Simulation summary

BiTeI (space group P3m1) was studied in r2SCAN+rVV10, where its average partial charge on bismuth by Bader partitioning equals 0.90 e, its average partial charge on tellurium by Bader partitioning equals -0.43 e and its average partial charge on iodine by Bader partitioning equals -0.47 e.
Within r2SCAN+rVV10, Ba4Sb3 (space group I-43d, cubic) is found to have an incompressibility of 31 GPa.
Li2InSbBr6 (space group R-3, rhombohedral) was studied in r2SCAN+rVV10, where its calculated Eg (direct) equals 2.17 eV and its bandgap calculated with spin–orbit coupling (SOC) equals 1.87 eV.
Within r2SCAN meta-GGA, Bi2CuO4 (space group P4/ncc) is found to have a square root of the per-axis mean-square displacement (MSD) of Bi at 0 K of 0.032 Å, a square root of the per-axis mean-square displacement (MSD) of Cu at 0 K of 0.040 Å and a square root of the per-axis mean-square displacement (MSD) of O at 0 K of 0.058 Å.
Gd4Fe3O12 (space group P-1, triclinic) was studied in r2SCAN meta-GGA, where its ρ equals 7.27 g/cc, its energy relative to the most stable decomposition products equals -15 meV per atom and its cohesive energy per atom equals 6.07 eV per atom.
C6H4N2O2S (space group P21/c, monoclinic) was studied in r2SCAN+rVV10, where its 2p orbital population per C atom (occupied states) equals 2.4, its barycentre of the filled part of the C 2p band referenced to the valence band edge Ev equals -5.56 eV, its 1s orbital population per H atom (occupied states) equals 0.6, its barycentre of the filled part of the H 1s band referenced to the valence band edge Ev equals -7.17 eV, its 2p orbital population per O atom (occupied states) equals 4.0 and its barycentre of the filled part of the O 2p band referenced to the valence band edge Ev equals -6.15 eV.
Within r2SCAN meta-GGA, hexagonal close-packed samarium is found to have a B/G ratio of 1.63, a longitudinal acoustic velocity of 2.97 km s⁻¹, a shear-wave speed cs of 1.73 km s⁻¹, an average sound velocity of 1.92 km s⁻¹, a ΘD of 175 K and a glass limit of κ_lat of 0.34 W m-1 K-1. Measurements on Sm (R-3m) find a longitudinal speed of sound of 2.89 km/s, a transverse speed of sound of 1.64 km/s and a Debye temperature of 169 K (calorimetric).
Within r2SCAN+U, TiMo(PO4)3 (space group R3c, rhombohedral) is found to have a 3d orbital population per Ti atom (occupied states) of 1.9, a barycentre of the filled part of the Ti 3d band referenced to the valence band edge Ev of -4.90 eV, a 4d orbital population per Mo atom (occupied states) of 3.5, a barycentre of the filled part of the Mo 4d band referenced to the valence band edge Ev of -5.12 eV, a 3p orbital population per P atom (occupied states) of 1.0 and a barycentre of the filled part of the P 3p band referenced to the valence band edge Ev of -6.20 eV.
Within r2SCAN meta-GGA, ZnFe5O8 (space group F-43m, cubic) is found to have a distance to the convex hull of 14 meV per atom, a cohesive energy per atom of 5.04 eV per atom and a ρ of 5.31 g/cc.
Substitutional Pb on the In site (Pb_In) in NbIn (space group I4/mmm, tetragonal) (substitution level 1/12) was studied in DFT (PBEsol), where its substitution energy E_sub equals 0.4 eV.
Within HSE06 hybrid DFT, RbSrBrCl2 (space group P4/mbm, tetragonal) is found to have a calculated E_gap of 6.0 eV.
Within r2SCAN meta-GGA, InNb6Te3Se5 (space group P-6, hexagonal) is found to have a ρ of 7.33 g/cc, an energy relative to the most stable decomposition products of 21 meV per atom, a cohesive energy per atom of 4.81 eV per atom and a DOS at the Fermi level of 0.28 per eV per atom.
ZrMn3B2 (space group P6/mmm, hexagonal) was studied in r2SCAN meta-GGA, where its CIELAB lightness L* equals 76, its CIE a* equals 0.00, its color parameter b* equals 2 and its CIELAB chroma equals 2.
Within r2SCAN meta-GGA, Li4Al3Ge3O12Br sodalite (calculated at 300 K) is found to have a force from third-order IFCs as % of that from second-order IFCs at classical thermal displacements of 16, a 4ph percentage of the scattering rate of heat-carrying modes of 7 and an off-diagonal contribution to lattice thermal conductivity in percent of 8.
Al0.125Ga0.875N/Al0.6875Ga0.3125N on GaN(0001) was studied in HSE06 with spin–orbit coupling (remark: this method failed a lab check: barrier for holes), where its Ev(Al0.125Ga0.875N) - Ev(Al0.6875Ga0.3125N) equals 0.298 eV.
Within DFT (PBEsol), BiGaSO6 (space group P312, trigonal) is found to have an effective mass of electrons of 0.71 m_e.